Calculated properties

We ran DFT (PBEsol) on HfZr2NbN4 [#119] and found that its electronic DOS in a window of about ±0.2 eV centered on the Fermi energy is 0.382 states/eV per atom, its modulus of rigidity (Hill average) is 162.2 GPa, its Young's modulus (Voigt–Reuss–Hill average) is 409.7 GPa, its elastic constant C11 is 635.9 GPa, its elastic constant C12 is 115.1 GPa and its elastic constant C13 is 113.1 GPa. We ran rev-vdW-DF2 on AuCl [#63] and found that its mass density is 7.73 g cm⁻³. In the lab, AuCl (I41/amd) shows a density of 7.8 g/cm³ (293 K, pycnometry). We ran DFT (r2SCAN) on CaCuZn3Al [P-6m2] and found that its ρ(300 K) is 15.1 uOhm cm. We ran DFT (PBEsol) on HfTiSi [#160] and found that its mass density is 7.583 g cm⁻³, its average distance from each atom to its closest neighbor is 2.493 Å, its a-axis lattice constant is 3.620 Å, its c lattice constant is 14.73 Å and its average distance from the Si site to its 6 nearest neighbors is 2.519 Å. When TiRh5As [#123] is calculated with DFT (r2SCAN), the E_f is -0.56 eV per atom. When Sr2InTaO6 [I4/m] is calculated with DFT (PBEsol), the mass density is 7.092 g cm⁻³, the average distance from each atom to its closest neighbor is 2.116 Å, the a-axis lattice constant is 5.681 Å, the c lattice constant is 8.229 Å and the average distance from the In site to its 6 nearest neighbors is 2.138 Å. Experiment gives it a = 5.778, c = 8.193 Å (diffraction). When Li2BeCo2F8 [I212121] is calculated with r²SCAN+U, the mass density is 3.29 g cm⁻³ and the energy relative to the most stable decomposition products is 56 meV atom⁻¹. When KMgP [#129] (-4.5% biaxial strain in the (110) plane) is calculated with DFT (PBEsol), the static dielectric constant is 10.6. We ran DFT (r2SCAN) on BiAl2S4 [#126] and found that its E_f is -1.03 eV per atom. When Cs2PdI4Br2 [#139] is calculated with r²SCAN+rVV10, the mass density is 5.10 g cm⁻³, the energy relative to the most stable decomposition products is 12 meV atom⁻¹ and the energy of cohesion is 2.66 eV per atom. We ran r²SCAN+rVV10 on TlCuS [P4/nmm] and found that its incompressibility is 37 GPa. When a two-dimensional structure of In2AlGaSe2Te2 [#6] (1 layer) is calculated with PET-OMat-S+D3(BJ) (machine-learned potential), the cleavage energy is 0.30 J/m^2. When cubic ZnS (-3% uniaxial strain along [001]) is calculated with GW (G₀W₀@PBE), the calculated band-gap energy is 3.30 eV. In experiments on unstrained ZnS (sphalerite, F-43m), the band gap is 3.6 eV (at Γ). We ran hybrid DFT (HSE06) on stannite Cu2CdSiTe4 and found that its calculated minimum direct band gap is 1.28 eV. When BaSrSm2Se4S [#36] is calculated with DFT (PBE), the mass density is 5.29 g cm⁻³ and the energy relative to the most stable decomposition products is 29 meV atom⁻¹. We ran DFT (PBEsol) on rock-salt ScS [#225] (+3% biaxial strain in the (111) plane) and found that its ρ0λ within the basal plane is 9.059 10⁻¹⁶ Ω m², its ρλ figure of merit for c-axis transport is 8.909 10⁻¹⁶ Ω m², its energy relative to the unstrained structure is 14.55 meV atom⁻¹ and its mean in-plane stress (negative in compression) is 4.411 GPa. When SiP2O7 [#176] is calculated with PBEsol, harmonic, the softest optical mode frequency at q = 0 in GGA-PBEsol (negative if unstable) is 93 cm^-1, the highest zone-centre vibrational frequency in PBEsol neglecting LO–TO splitting is 1259 cm^-1, the lowest phonon frequency at cell-doubling q-points (PBEsol, negative if imaginary) is 42 cm^-1, the largest imaginary phonon frequency from PBEsol (shown as negative, 0 if none) is -37 cm^-1 and the maximum phonon frequency (PBEsol) is 1263 cm^-1. Experiment gives SiP2O7 (cubic, Pa-3) a highest zone-centre phonon of 1234 cm⁻¹ (polycrystal, Ag mode, Raman spectroscopy). When KZr2CO2 [#164] (wavelength: 633, thickness: 10) is calculated with r²SCAN, from the optical spectrum, the plasma frequency of the conduction electrons is 4.09 eV. We ran Stillinger-Weber (force field) on CdZnS2 [P-4m2] (+2.4% biaxial strain in the (001) plane, other dimensions held) and found that its lowest zone-center optical phonon frequency (negative if imaginary) is 124.4 cm^-1. We ran r²SCAN+rVV10 on LaSiTe3 [#14] and found that its E_f is -1.02 eV per atom. When trigonal Ge2Sb2Te5 is calculated with DFT (PBE), the E_f is -0.11 eV per atom. When Ge2Sb2Te5 (P-3m1) is measured, the formation enthalpy is -96.16 kJ/mol (layered tetradymite-like, 298 K, silver-saturated, extrapolated from 455-505 K, EMF of galvanic cells). When Cs3GaTe3 [#176] is calculated with DFT (r2SCAN), the E_f is -1.05 eV per atom. We ran DFT (r2SCAN) on MnCo3Ge2 [#164] and found that its volume is 11.7 Å³ per atom. We ran DFT (r2SCAN) on a v_O⁰ center in LiAc2TaO6 [#148] and found that its net moment change per monovacancy (ΔM_vac) is 0.00 μB. We ran PBE+D3(BJ) on a sheet of 4H-SnSe2 [P63mc] (1 layer) and found that its cleavage energy is 0.36 J/m^2. When Ca2ZnP2 [#36] is calculated with DFT (r2SCAN), the static dielectric constant is 15.9. When dolomite CaMgC2O6 (-1% biaxial strain in the (0001) plane) is calculated with DFT (r2SCAN), the calculated band-gap energy is 5.75 eV. When RbKS [#129] is calculated with DFT (r2SCAN), the E_f is -1.21 eV per atom. We ran DFT (LDA) on Heusler Co2FeGe and found that its calculated band-gap energy is 0.00 eV. We ran r²SCAN+U on CoICl [#24] and found that its mass density is 3.64 g cm⁻³ and its energy relative to the most stable decomposition products is 18 meV atom⁻¹. We ran r²SCAN+U on CoMnTeO6 [#113] and found that its volume is 10.5 Å³ per atom. When MgZnO2 [#187] (+2% biaxial strain in the (0001) plane, other dimensions held) is calculated with DFT (PBEsol), the energy relative to the unstrained structure is 8.188 meV atom⁻¹ and the mean in-plane stress (negative in compression) is 5.853 GPa.